First-principles data

According to r²SCAN, monoclinic WCs₄S₅ (No. 11) has a high-frequency dielectric constant ε_∞ (r2SCAN) of 3.57.

According to r²SCAN, defect chalcopyrite zinc selenogallate (No. 82) has a high-frequency dielectric constant ε_∞ (r2SCAN) of 6.81.

At the r²SCAN level, orthorhombic Sc₃BO₆ (No. 36) shows a high-frequency dielectric constant ε_∞ (r2SCAN) of 4.25.

According to r²SCAN, rhombohedral SnRb₆I₈ (No. 148) has a high-frequency dielectric constant ε_∞ (r2SCAN) of 3.26.

At the r²SCAN level, orthorhombic TiSc₂O₅ (No. 36) shows a high-frequency dielectric constant ε_∞ (r2SCAN) of 4.39.

At the r²SCAN level, CaCO3 (P-1) shows a high-frequency dielectric constant ε_∞ (r2SCAN) of 2.68. As measured, CaCO3 (R-3c) has an electronic permittivity of 2.63 (in the basal plane, infrared reflectance).

At the r²SCAN level, Pb2ZrGeO6 (R3m) shows a high-frequency dielectric constant ε_∞ (r2SCAN) of 5.79.

According to r²SCAN, chalcopyrite silver aluminum ditelluride has a high-frequency dielectric constant ε_∞ (r2SCAN) of 7.60.

According to r²SCAN, Ba4Ga2TiTeO12 (C2/m) has a high-frequency dielectric constant ε_∞ (r2SCAN) of 4.67.

At the r²SCAN level, tetragonal InTlRb₂O₄ (No. 82) shows a high-frequency dielectric constant ε_∞ (r2SCAN) of 3.88.

At the r²SCAN level, MgIn10O16 (R3m) shows a high-frequency dielectric constant ε_∞ (r2SCAN) of 4.19.

At the r²SCAN level, monoclinic Ta₃LiO₈ (No. 14) shows a high-frequency dielectric constant ε_∞ (r2SCAN) of 4.67.

According to r²SCAN, triclinic Sb₂Si₃S₆ (No. 2) has a high-frequency dielectric constant ε_∞ (r2SCAN) of 6.10.

At the r²SCAN level, PbGe2O6 (P-31m) shows a high-frequency dielectric constant ε_∞ (r2SCAN) of 5.44.

According to r²SCAN, monoclinic SnGa₂MgN₄ (No. 7) has a high-frequency dielectric constant ε_∞ (r2SCAN) of 5.56.

At the r²SCAN level, BaLa4Ti4O15 (P3c1) shows a high-frequency dielectric constant ε_∞ (r2SCAN) of 5.31.